DFT results

Q: What does CAM-B3LYP give for Ga3Al2BAs6 [P3m1]?
A: The calculated minimum vertical band gap is 3.334 eV.

Q: What does r2SCAN give for neutral V(Ga) (site 3 of 6) in InGa6P5As2 [R3m] (supercell of 42 atoms)?
A: The mean outward displacement of first-shell atoms from the defect site is -0.578 Å and the max. displacement of host atoms is 2.151 Å.

Task: estimate the r2SCAN+rVV10 with HSE06 band edges result for Pnma InSbS3(001) on top of P-4m2 InGaSb2(100) [zincblende (110)].
Answer: valence band discontinuity ΔE_v (positive if higher in InSbS3) -1.81 eV and conduction band discontinuity ΔE_c (positive if higher in InSbS3) 0.226 eV

Q: What does r2SCAN with spin–orbit coupling give for K2PtTeSe [Imm2]?
A: The E_g (r2SCAN+SOC) is 1.04 eV.

Task: estimate the r2SCAN result for SrAgAu2Ga [I-4m2].
Answer: average volume per atom 22.4 Å³/atom

Q: What does r2SCAN give for the (110) surface of AgCd2BS4 [Pmn21]?
A: The surface formation energy is 0.35 J/m².

Task: estimate the r2SCAN result for the 193Ir Mössbauer parameters of LuIr3B2 [P6/mmm].
Answer: iridium isomer shift referenced to metallic iridium -0.01 mm/s

Task: estimate the r2SCAN+U+rVV10 result for Fe2RuI8 [C2/m].
Answer: energy above the ground-state hull 101 meV/atom, density ρ 5.17 g/cm^3 and ΔE_f with SOC -0.177 eV/atom

Q: What does r2SCAN+rVV10 give for neutral V(Te) in chalcopyrite CuAlTe2 (Te-rich chemical potentials)?
A: The formation energy before geometry optimization is 4.29 eV and the change in net magnetic moment is 0.0 μ_B.

Task: estimate the r2SCAN result for the As_Pd + Pd_As antisite pair in pyrite-type PdAs2 (charge: 0).
Answer: close anti-site pair energy 2.43 eV

Task: estimate the r2SCAN result for SrPb2HgF8 [Pmmm].
Answer: m_e* along a 0.72 m₀, b-axis electron effective mass 0.99 m₀ and conduction-band effective mass along c 1.3 m₀

Task: estimate the r2SCAN with the coupling to phonons result for Sr2N [R-3m].
Answer: Sommerfeld coefficient γ (r2SCAN, SOC-corrected where applicable) 2.20 mJ/(mol K²)

Task: estimate the r2SCAN result for MnPd2Sn [Fm-3m].
Answer: density of states N(E) averaged over approximately E_F ± 0.2 eV 0.380 states/eV per atom, average v_F 8.308 10⁵ m/s, near-E_F spin polarization -9.26 %, Voigt–Reuss–Hill shear modulus 33.81 GPa, Young's modulus E in the Hill approximation 93.97 GPa and C11 155.7 GPa

Q: What does r2SCAN give for the F(C)–Ti(Si) complex in 4H-SiC [P63mc]?
A: The metastable transition level ε(3+/2+) measured from the VBM is 0.58 eV and the metastable transition level ε(2+/+) measured from the VBM is 0.69 eV.

Task: estimate the r2SCAN result for Au4Sn2BiSb [I4/mmm].
Answer: minimum Au–Sb interatomic distance 2.82 Å, minimum Au–Bi interatomic distance 2.87 Å and minimum Au–Sn interatomic distance 2.87 Å

Task: estimate the r2SCAN+rVV10 result for C4H6HgN8 [I41/a].
Answer: minimum C–H interatomic distance 1.09 Å, smallest nitrogen–nitrogen separation d_min 1.29 Å, minimum C–N interatomic distance 1.33 Å and minimum Hg–N interatomic distance 2.23 Å

Task: estimate the r2SCAN result for CaNiN [P42/mmc].
Answer: average volume per atom 14.6 Å³/atom
When it is measured, the volume is 14.98 Å³/atom (diffraction).

Q: What does r2SCAN give for ScCsSe2 [R-3m]?
A: The incompressibility is 42 GPa.

Task: estimate the optB88-vdW result for In2Ga2As3Sb [Cmm2].
Answer: frequency of the highest optical mode at Γ in the computed cell 217.5 cm⁻¹

Task: estimate the r2SCAN+rVV10 result for Pmc21 AlGaN2(100) [wurtzite (11-20)]/Fm-3m LaN(100).
Answer: work of separation per unit area 2.75 J/m², d_min (film–substrate) 1.99 Å and interfacial dipole 2.59 eV

Task: estimate the r2SCAN result for Rh4ZnAl3 [Pmmm].
Answer: calculated band gap E_g 0.00 eV

Q: What does r2SCAN+rVV10 give for Pa-3 PdSb2(111)/Fm-3m Ni(111)?
A: The work of separation per unit area is 2.65 J/m² and the d_min (film–substrate) is 2.43 Å.

Task: estimate the r2SCAN result for B1 NbC (remark: without LO-TO splitting).
Answer: highest Γ-point phonon frequency 512 cm⁻¹
Measurements on it find a zone-centre TO phonon of 17 THz (zone-centre optical mode, TO and LO not distinguished).

Q: What does HSE06 give for LaSH [P-6m2]?
A: The calculated minimum vertical band gap is 3.476 eV.

Q: What does r2SCAN+rVV10 give for Y6NiBi2 [P-62m]?
A: The magnetisation μ_0M is 0.21 T and the spin polarisation at the Fermi level is 29 %.

Task: estimate the PBEsol result for ZrMn2 [I4/mmm] (on the lattice of VMn2).
Answer: softest optical mode frequency at q = 0 (negative if unstable) 202.2 cm⁻¹

Task: estimate the OFR2 result for MgZr3N [Pmmm].
Answer: average volume per atom 18.8 Å³/atom

Task: estimate the PBEsol result for Zr3Ti3Sn2Si [P-62m].
Answer: softest optical mode frequency at q = 0 (negative if unstable) 113.0 cm⁻¹

Task: estimate the r2SCAN result for Ca4RhAu [P4/mmm].
Answer: σ_abs/V for a small spherical nanoparticle in water at λ = 400–700 nm 31 μm²/μm³ and σ_abs/V for a small spherical nanoparticle in water at λ = 700–1350 nm 4.9 μm²/μm³

Task: estimate the HSE06 result for ordered Sc0.5Al0.5N [R-3m] (-1.6% uniaxial strain parallel to [11-20]).
Answer: calculated band gap E_g 1.87 eV

Task: estimate the r2SCAN result for La3Ru4P4 [Immm].
Answer: spectral reflectance R(λ) at 450 nm 44 %, spectral reflectance R(λ) at 550 nm 49 %, spectral reflectance R(λ) at 633 nm 50 % and spectral reflectance R(λ) at 650 nm 51 %

Q: What does r2SCAN+rVV10 give for neutral V(O) (next to 2 Fe) in Sr3Fe2SnO9 [P-3] (vs. pure elements, 45 atoms/cell) (remark: doubtful: it includes the strain energy of another functional's geometry)?
A: The energy of formation is 1.20 eV.